Calculated properties

| Crystal | Space group | experimental value | Theory | Remark | Result |
|---|---|---|---|---|---|
| TlAgMnCl₅ | P1̄ | - | HSE06 hybrid DFT | - | largest absolute integrated magnetization in any Mn atomic sphere 4.37 μB; largest absolute integrated magnetization in any Ag atomic sphere 0.37 μB; largest absolute integrated magnetization in any Cl atomic sphere 0.14 μB |
| T′-Sm₂CuO₄ | I4/mmm | - | HSE06 hybrid DFT | 4f moments left out | largest absolute integrated magnetization in any Cu atomic sphere 0.66 μB |
| In2UMoO8 | Cmmm | - | HSE06 hybrid DFT | - | largest absolute integrated magnetization in any Mo atomic sphere 1.04 μB |
| Sr2AcCoO5 | I4/mcm | - | HSE06 hybrid DFT | - | largest absolute integrated magnetization in any Co atomic sphere 2.82 μB; largest absolute integrated magnetization in any O atomic sphere 0.20 μB |
| CoRhAsO₆ | P3̄1c | - | HSE06 hybrid DFT | - | largest absolute integrated magnetization in any Co atomic sphere 2.77 μB; largest absolute integrated magnetization in any Rh atomic sphere 0.63 μB; largest absolute integrated magnetization in any O atomic sphere 0.21 μB |
| Ba₄CaMo₃O₁₂ | Immm | - | HSE06 hybrid DFT | - | largest absolute integrated magnetization in any Mo atomic sphere 0.95 μB |
| AuSO₄ | C2/c | - | HSE06 hybrid DFT | - | largest absolute integrated magnetization in any Au atomic sphere 0.57 μB |
| Nd2MgFeO6 | P21/c | - | HSE06 hybrid DFT | 4f moments left out | largest absolute integrated magnetization in any Fe atomic sphere 3.31 μB; largest absolute integrated magnetization in any O atomic sphere 0.12 μB |
| Mg(VO)2(PO4)2 | C2/m | - | HSE06 hybrid DFT | - | largest absolute integrated magnetization in any V atomic sphere 0.71 μB |
| Sr₂ZnPtO₆ | R3̄ | - | HSE06 hybrid DFT | - | largest absolute integrated magnetization in any Pt atomic sphere 0.67 μB; largest absolute integrated magnetization in any O atomic sphere 0.17 μB |
| rhombohedral perovskite LaCrO₃ | - | LaCrO3 (Pnma): ordered moment = 2.8 μB (powder, for Cr, neutron diffraction) | HSE06 hybrid DFT | - | largest absolute integrated magnetization in any Cr atomic sphere 2.40 μB |
| SrRuO₄F | C2/m | - | HSE06 hybrid DFT | - | largest absolute integrated magnetization in any Ru atomic sphere 0.37 μB; largest absolute integrated magnetization in any O atomic sphere 0.15 μB |
| Ba₃BiZr₂O₉ | P3̄m1 | - | HSE06 hybrid DFT | - | largest absolute integrated magnetization in any Bi atomic sphere 0.15 μB; largest absolute integrated magnetization in any O atomic sphere 0.12 μB |
| Cs₂KTiF₆ | Immm | - | HSE06 hybrid DFT | - | largest absolute integrated magnetization in any Ti atomic sphere 0.72 μB |
| RaAuF₆ | P1̄ | - | HSE06 hybrid DFT | - | largest absolute integrated magnetization in any Au atomic sphere 0.41 μB; largest absolute integrated magnetization in any F atomic sphere 0.21 μB |
| RbFe₂Cl₆ | C2 | - | HSE06 hybrid DFT | - | largest absolute integrated magnetization in any Fe atomic sphere 3.91 μB; largest absolute integrated magnetization in any Cl atomic sphere 0.17 μB |
| Tl2VI4Br2 | C2/m | - | HSE06 hybrid DFT | - | largest absolute integrated magnetization in any V atomic sphere 1.12 μB |
| V3(PO4)2 | P21/c | - | HSE06 hybrid DFT | - | largest absolute integrated magnetization in any V atomic sphere 2.31 μB |
| Cu₃Ni(OH)₆Br₂ | R3̄m | - | HSE06 hybrid DFT | - | largest absolute integrated magnetization in any Ni atomic sphere 1.73 μB; largest absolute integrated magnetization in any Cu atomic sphere 0.77 μB |
| MgMn₅Cr(PO₄)₆ | P1 | - | HSE06 hybrid DFT | - | largest absolute integrated magnetization in any Mn atomic sphere 4.25 μB; largest absolute integrated magnetization in any Cr atomic sphere 2.40 μB |
| CaRuO₄F | C2/m | - | HSE06 hybrid DFT | - | largest absolute integrated magnetization in any Ru atomic sphere 0.38 μB; largest absolute integrated magnetization in any O atomic sphere 0.12 μB |
| BaSr₂TcO₆ | Pc | - | HSE06 hybrid DFT | - | largest absolute integrated magnetization in any Tc atomic sphere 0.54 μB |
| Sr₂YMoO₆ | C2/m | - | HSE06 hybrid DFT | - | largest absolute integrated magnetization in any Mo atomic sphere 0.51 μB |
| SrCaRu₂O₈ | P3̄m1 | - | HSE06 hybrid DFT | - | largest absolute integrated magnetization in any Ru atomic sphere 0.81 μB; largest absolute integrated magnetization in any O atomic sphere 0.27 μB |
| SrNiRuO₆ | C2 | - | HSE06 hybrid DFT | - | largest absolute integrated magnetization in any Ru atomic sphere 1.00 μB; largest absolute integrated magnetization in any O atomic sphere 0.16 μB |
| NaCrF₄ | P2₁/c | - | HSE06 hybrid DFT | - | largest absolute integrated magnetization in any Cr atomic sphere 2.39 μB |
| TaNb(PO₄)₃ | R3c | - | HSE06 hybrid DFT | - | largest absolute integrated magnetization in any Nb atomic sphere 0.49 μB |
| MoOBr₃ | P2₁/c | - | HSE06 hybrid DFT | - | largest absolute integrated magnetization in any Mo atomic sphere 0.40 μB |
| Tl3IrF7 | Cm | - | HSE06 hybrid DFT | - | largest absolute integrated magnetization in any Ir atomic sphere 0.53 μB |